Calculated properties

Task: estimate the DFT (r2SCAN) result for a He_i center in Al3Pt in Pnma.
Answer: single-atom helium binding energy in the host -1.98 eV, effective volume of one added helium atom 4.0 Å³ and net cell magnetic moment change ΔM for one added He atom 0.00 Bohr magnetons

Measurements on unstrained VO2 (VO2 (R), rutile, P42/mnm) find a = 4.53, c = 2.869 Å (polycrystal). Measurements on unstrained VO2 (rutile, P42/mnm) find a density of 4.67 g/cm³.
Task: estimate the DFT (PBEsol) result for rutile vanadium dioxide in P42/mnm (+1.2% uniaxial strain along [001]).
Answer: cell length a 4.524 Å, c lattice constant 2.840 Å, ρ 4.738 g/cm3, mean nearest-neighbor separation 1.913 Å, shortest center-to-vertex distance in the O coordination polyhedron 1.913 Å and first-shell O bond distance (max.) 1.917 Å

When Pd (Fm-3m) at ambient pressure is measured, the plasma energy is 5.46 eV (Drude fit by eye to infrared optical constants).
Task: estimate the DFT (r2SCAN) result for Pd in Fm-3m (at 5 GPa).
Answer: mean density of states in a window of roughly ±0.2 eV centred on E_F 2.004 states/eV per atom, average electron speed at the Fermi level 2.974 10⁵ m/s, polarization-averaged intraband plasma energy 7.481 eV and direction-averaged ρλ 4.372 10⁻¹⁶ Ω m²

Q: What does r²SCAN+rVV10 give for AlCd2AgTe4 in I-42m?
A: The atomic volume is 32.4 Å³/atom.

Task: estimate the r²SCAN+U result for PdFeF5 in P-1.
Answer: ρ 4.76 g/cm3 and formation energy with respect to competing phases 37 meV per atom

Q: What does DFT (PBE) give for AlGa2S3Cl3 in Pc?
A: The net magnetic moment μ is 0.00 μB per atom.

Task: estimate the DFT (PBEsol) result for SrMg2As2 in P-3m1.
Answer: computed minimum direct band gap 1.524 eV

Task: estimate the DFT (r2SCAN) result for KTl(CN)4 (potassium tetracyanothallate(III)) in I41/a.
Answer: computed electronic band gap 5.97 eV

Q: What does DFT (r2SCAN) give for Au8Mg in P-31m?
A: The ΔH_f is -0.18 eV per atom.

Q: What does DFT (r2SCAN) give for KAgO2 in Pmmm?
A: The ρ is 4.75 g/cm3, the formation energy with respect to competing phases is -46 meV per atom and the cohesion energy is 3.13 eV per atom.

Q: What does DFT (r2SCAN) give for VZnTlO4 in R3?
A: The net magnetic moment μ is 0.00 μB per atom.

Task: estimate the DFT (r2SCAN) result for Co2Ta3Si2P in Cmcm.
Answer: ΔH_f -0.68 eV per atom